DFT results

formula, symmetry, case, method, remark, result, experiment
monoclinic Cl4NaV, C2/c, -, r²SCAN+U+rVV10, -, energy above hull 32 meV/atom; density 2.51 g/cm³, -
tetragonal Bi4Zr5, I4/m, -, r²SCAN+rVV10, -, field gradient Vzz (Bi) -22.4 ×10²¹ V/m²; field gradient's asymmetry (Bi) 0.50; quadrupole coupling size (Bi) 228 MHz; highest NQR line (Bi) 37.3 MHz, -
triclinic Fe13Si2, P-1, -, r²SCAN+DMFT at 600 K with a fixed double counting, -, "magnetic ions' share of the states at the poorer edge of the gap by DMFT, taken as 0 if there is no gap or a wide band sets it 0.00 %; mean lasting moment of the Fe atoms by DMFT 1.51 μB", -
orthorhombic AsNSr3, Imma, -, r²SCAN+rVV10, -, electron effective mass 0.42 electron masses, -
Tb2OS2, P21/c, at 300 K, DFT (r2SCAN), -, frequency below which heat is carried (50%) 44 cm-1; frequency below which heat is carried (90%) 131 cm-1, -
Rh6IrPd, P4/mmm, -, DFT (r2SCAN), -, theoretical band gap 0.0 eV, -
monoclinic Cl6Ge2Sr, C2/m, -, r²SCAN+rVV10, -, density 3.080 g/cm³; mean distance to the nearest neighbour 2.604 Å; lattice constant a 16.17 Å; lattice constant b 4.120 Å; lattice constant c 7.233 Å; β of the conventional cell 94.22 °, -
orthorhombic GdLuO3, Pnma, "(110) surface, terminated by Gd (out of GdO), with O, O (out of GdO), O, 2 Lu, O, GdO, O, O, GdO and O beneath, from the bulk band edges", DFT (r2SCAN), -, surface ionization energy 4.2 eV, -
h-BN, P63/mmc, pressurized to 4 GPa, DD-RSH-CAM, -, theoretical smallest direct gap 6.779 eV, "BN (hexagonal layered, P63/mmc): smallest direct gap = 6.36 eV (film, 300 K, photocurrent excitation spectroscopy)"
C15H14CuIN6O2, P-1, -, r²SCAN+rVV10 shifted to the HSE06 gap, -, refractive index at long wavelengths 1.85; electronic permittivity 3.41; refractive index at 589 nm 1.93; birefringence at long wavelengths 0.297; birefringence at 589 nm 0.337; onset of direct absorption at 1 per μm 2.65 eV, -
tetragonal Hf5Hg3, I4/mcm, (301) surface, DFT (r2SCAN), -, surface energy 1.7 J/m², -
orthorhombic Ni2SeTaTe, Pnma, -, r²SCAN+rVV10, -, interband ε2 (0.5 eV) 5.0; interband ε2 (0.75 eV) 7.7; interband ε2 (1 eV) 13; interband ε2 (1.25 eV) 15; interband ε2 (1.5 eV) 20; interband ε2 (2 eV) 17, -
Pd (111)/TiO2-ended BaTiO3 (001) (cubic perovskite type) interface, -, -, r²SCAN+rVV10 with HSE06 band edges, -, electron barrier 0.50 eV, -
monoclinic Ag2AuBa6Rh, P21/c, -, DFT (r2SCAN), -, states at the Fermi level 0.65 per eV per atom, -
monoclinic ordered Cs3AuI0.5Cl1.5, C2/m, -, r²SCAN+rVV10, -, field gradient Vzz (I) -1.64 ×10²¹ V/m²; field gradient's asymmetry (I) 0.42; quadrupole coupling size (I) 27.4 MHz; highest NQR line (I) 7.94 MHz, -
triclinic CuIn2S3Se, P1, -, DFT (r2SCAN), -, states at the Fermi level per eV per atom of its element (Cu 3d) 1.01; states at the Fermi level per eV per atom of its element (In 5s) 0.010; states at the Fermi level per eV per atom of its element (In 5p) 0.040; states at the Fermi level per eV per atom of its element (Se 4p) 0.74; states at the Fermi level per eV per atom of its element (S 3p) 0.50, -
InAl2As3, Imm2, -3.6% biaxial strain in the (001) plane, DFT (r2SCAN), -, lowest optical phonon at the zone centre (negative if imaginary) 65.69 cm⁻¹; mean lattice thermal conductivity at 300 K 25.77 W/(m K); mean lattice thermal conductivity at 300 K with a single isotope of each element 25.82 W/(m K), -
TiPdGe, F-43m, -, DFT (PBEsol), -, lowest optical phonon at the zone centre (negative if imaginary) 207.3 cm⁻¹; mean electronic relative permittivity 21.58; mean lattice thermal conductivity at 300 K 28.44 W/(m K); mean lattice thermal conductivity at 300 K with a single isotope of each element 30.27 W/(m K); long-wavelength refractive index (mean over directions) 4.646; birefringence (extraordinary less ordinary index) 0.000, -
monoclinic EuMo4O16Rb5, P2/m, -, hybrid DFT (HSE06), -, theoretical least direct gap 3.06 eV, -
C8H7CuO2S, Pc, -, r²SCAN+rVV10, -, exfoliation energy 14.6 meV/Å²; exfoliation energy 8 meV/atom; layer ionisation energy 4.38 eV; layer electron affinity 3.04 eV; layer thickness between outermost nuclei 17.92 Å, -
amorphous Sn-Zn-In-O (cation ratio Sn:Zn:In = 75:14:11), -, -, r²SCAN+rVV10, a learned potential made the glass; this method failed its lab check; its conductivities tend to be low, Allen-Feldman thermal conductivity (100 K) 0.449 W/(m K); Allen-Feldman thermal conductivity (150 K) 0.599 W/(m K); Allen-Feldman thermal conductivity (200 K) 0.704 W/(m K); Allen-Feldman thermal conductivity (250 K) 0.778 W/(m K); Allen-Feldman thermal conductivity (400 K) 0.893 W/(m K); Allen-Feldman thermal conductivity (500 K) 0.928 W/(m K), -
tetragonal CdF4Rb2, I4/mmm, "(001) biaxial strain, ε = +0.8%", r²SCAN+D3(BJ)-ATM, -, lowest optical phonon at the zone centre (negative if imaginary) 57.23 cm⁻¹; mean electronic relative permittivity 2.155; long-wavelength refractive index (mean over directions) 1.468; birefringence (extraordinary less ordinary index) -0.001, -
orthorhombic AuCa3Pd3, Cmcm, -, DFT (r2SCAN), -, nearest neighbours (Pd–Pd) 2.65 Å; nearest neighbours (Pd–Au) 2.71 Å; nearest neighbours (Ca–Pd) 2.92 Å, -
orthorhombic S2Se2SnZr, Pmn21, -, r²SCAN+rVV10, -, volume 25 Å³ per atom, -
monoclinic LaMnO6SbSr, Pc, -, r²SCAN+U, -, shear modulus 64 GPa; Young's modulus 167 GPa, -
monoclinic I3LuO9, P21/c, -, DFT (r2SCAN), -, "electrons per atom (filled shells, O 2p) 4.9; band centre from the valence band top (filled shells, O 2p) -2.16 eV", -
MgCdPd3Si, R3m, -, DFT (r2SCAN), -, volume 16 Å³ per atom, -
monoclinic F5NaRu, C2/c, -, DFT (r2SCAN), -, nearest neighbours (Ru–F) 1.86 Å; nearest neighbours (Na–F) 2.26 Å, -
orthorhombic O8U3, Cmmm, "(010)-plane biaxial strain: +2.25%, cell clamped out of plane", DFT (r2SCAN), -, magnetic moment 0.2 μB per atom, -
CaCu5-type Ni5Th, -, -, DFT (r2SCAN), -, elastic constant (C11) 262 GPa; elastic constant (C12) 141 GPa; elastic constant (C13) 111 GPa; elastic constant (C33) 307 GPa; elastic constant (C44) 72.0 GPa, -
orthorhombic RbH3O2, "Cmc21, no. 36", "K atom occupying a Rb lattice site, 1 in 6", DFT (PBEsol), -, theoretical widest gap near the Fermi level 4.429 eV; theoretical gap between filled and empty levels 4.429 eV, -
hexagonal GdMgPt, P-62m, -, DFT (r2SCAN), -, interband ε2 (0.5 eV) 72; interband ε2 (0.75 eV) 51; interband ε2 (1 eV) 38; interband ε2 (1.25 eV) 24; interband ε2 (1.5 eV) 21; interband ε2 (2 eV) 20, -